In3AsSe6 (P-1)
functional: r2SCAN+rVV10 shifted to the HSE06 gap
refractive index n (λ → ∞): 2.98
optical dielectric constant: 8.85
refractive index at 589 nm: 3.73
zero-frequency electronic birefringence Δn(0): 0.201
birefringence at 589 nm: 0.644
lowest photon energy with direct absorption coefficient α_dir ≥ 1 μm⁻¹: 2.00 eV

tetragonal LaCu4Si3 (P4/mmm)
functional: r²SCAN
wavelength of the reflectance dip: 580 nm
minimum reflectance of the dip: 36 %

CsCrCl3 (C2/c), Cl 2p3/2 core level
functional: r2SCAN+U
E_B referred to the valence-band maximum (VBM): 200.71 eV

Fe6GeSi (P4/mmm)
functional: r²SCAN
unscreened plasma energy of the conduction electrons: 6.13 eV
solar absorptivity of the opaque material: 40 %
daylight transmission at 10 nm thickness: 24 %
⟨ε_2^inter⟩ (800–2500 nm): 15

Hf4BiAsP2 (P-6m2)
functional: PBEsol + SOC
Eliashberg coupling constant λ: 0.16
proportion of the total e-ph coupling strength λ carried by the three lowest-lying branches: 20 %
superconducting transition temperature: 0.00 K
superconducting Tc from anisotropic theory: 0.00 K
electronic heat capacity coefficient renormalised by electron-phonon coupling: 4.9 mJ/(K² mol of formula units)
total density of states at E_F (spin up + spin down): 0.23 per eV per atom

heazlewoodite (Ni3S2)
functional: r²SCAN
color coordinate L*: 81
CIELAB a*: -2
CIELAB b* (+ yellow, − blue): 5
chroma C*: 5

GaN, migration of the Al interstitial, q=+1
functional: HSE
remark: this method missed its lab check
barrier height for (0 0 1) in-plane migration: 1.44 eV

orthorhombic BaNiPb2 (Cmcm)
functional: HSE
atomic volume: 28.1 Å³/atom

trigonal InAl2N3 (P3m1), -1.5% uniaxial strain along [0001]
functional: r²SCAN
average strain perpendicular to the loading direction: 0.323 %

SiO2 glass, Se substitutional on Si, mean over sites
functional: r²SCAN
remark: the same calculation in HSE06 failed its lab check; a learned potential made the glass
double donor level (2+/+) above E_v: -0.21 eV
donor level (+/0) above E_v: 0.57 eV
acceptor level (0/-) above E_v: 4.60 eV

orthorhombic K3SbS4
functional: HSE06, corrected for spin-orbit coupling
theoretical direct band gap: 3.43 eV

tetragonal Ca2LaAlN (P4/mmm), neutral antisite Ca on the La sublattice, 30-atom cell
functional: r2SCAN+SOC
electronic DOS in a window of about ±0.4 eV centered on the Fermi energy: 0.695 states/eV per atom

orthorhombic Y3Zn4Si4 (Immm)
functional: r²SCAN
magnetization M: 0.00 Bohr magnetons per atom

rhombohedral CoRu2 (R-3m), double counting: fixed, bands: pbesol, kelvin: 600
functional: PBEsol+DMFT at 600 K with a fixed double counting
relative DMFT spectral weight of the magnetic ions at the poorer gap edge (taken as 0 for no gap or a gap set by a wide band): 0.00 %

monoclinic Rb3Pm2DyO6 (C2/m)
functional: r2SCAN shifted to the HSE06 gap
n(589 nm, E ⊥ ab): 1.82
refractive index at 589 nm for light polarized along a: 1.90
refractive index along the b axis at 589 nm: 1.90

3C-GeC
functional: HSE
theoretical energy gap: 2.39 eV

hexagonal Sc3Ru3GeP2(11-21) slab (P-62m), RuGe termination above Sc
functional: r²SCAN
electron work function: 4.18 eV

orthorhombic Ba2ZnSb2 (Ibam), vacancy on the Ba sublattice
functional: HSE
acceptor level (0/-) above E_v: 0.02 eV
acceptor level (0/-) below E_c: 0.78 eV
double acceptor level (-/2-) above E_v: 0.07 eV
double acceptor level (-/2-) below E_c: 0.72 eV

Pr5As2O10Cl (C2/m)
functional: r²SCAN
remark: 4f moments left out
magnetization M: 0.00 Bohr magnetons per atom

tetragonal CrFePt14 (P4/mmm)
functional: r²SCAN
Cr 3d projected DOS at the Fermi level (states/eV per Cr atom): 1.54
Fe 3d projected DOS at the Fermi level (states/eV per Fe atom): 0.46
Pt 5d projected DOS at the Fermi level (states/eV per Pt atom): 1.14

orthorhombic WNiB2 (Amm2)
functional: r2SCAN with the coupling to phonons
linear specific heat coefficient at the r2SCAN level: 6.78 mJ/(mol K²)

ZrSi2 (Cmcm), +3% uniaxial strain along [100]
functional: PET-OMat-S (machine-learned potential)
atomic volume: 17.1 Å³/atom
measured: unstrained ZrSi2 (Cmcm): volume = 16.71 Å³/atom (diffraction)

trigonal Zr3Pt2NiSi3 (P3m1)
functional: DD-RSH-CAM
theoretical energy gap: 1.06 eV

Sr(VO)2(PO4)2 (Fdd2)
functional: HSE
theoretical direct band gap: 3.25 eV

orthorhombic Pd2AlPb3 (Fmm2)
functional: r²SCAN
formation energy per atom: -0.21 eV/atom

trigonal PbAg2Se2 (P-3m1)
functional: vdW-DF-C09
theoretical energy gap: 0.32 eV

orthorhombic NbNiTe5 (Cmcm), free holes
functional: HSE06 + SOC
Seebeck coefficient at 600 K and a carrier concentration of 1e+18 cm⁻³: 1 μV/K
Seebeck coefficient at 600 K and a carrier concentration of 1e+19 cm⁻³: 1 μV/K
Seebeck coefficient at 600 K and a carrier concentration of 1e+20 cm⁻³: 1 μV/K
Seebeck coefficient at 600 K and a carrier concentration of 1e+21 cm⁻³: -1 μV/K

AgInSbSe4 (Imma), at 300 K
functional: r2SCAN+rVV10
remark: metallic, and in good metals electrons carry most of the heat; the lattice part leaves out scattering by electrons, so may be too high
single-grain lattice thermal conductivity κ_l (a axis, 100 nm grain): 0.69 W m-1 K-1
lattice thermal conductivity along the b axis within a single 100 nm grain: 0.80 W m-1 K-1
lattice thermal conductivity along the c axis within a single 100 nm grain: 0.71 W m-1 K-1

hexagonal YCu5(10-10)/orthorhombic BiVO4(001)
functional: r2SCAN+rVV10
closest atomic contact across the interface: 1.94 Å
interface dipole (ID): -1.67 eV

beta-Ti3Au(110) slab, Au termination above Ti
functional: r²SCAN
electron work function: 4.13 eV

monoclinic Ba2CdPuO6 (P21/c)
functional: r²SCAN
magnetization M: 0.00 Bohr magnetons per atom

amorphous Al2O3, Eu on Al's site
functional: HSE
remark: this method missed its lab check; a learned potential made the glass; only 2 of 6 sites gave a value
standard deviation over sites of the vertical charge transition level above the VBM, charge +1 to 0: 0.36 eV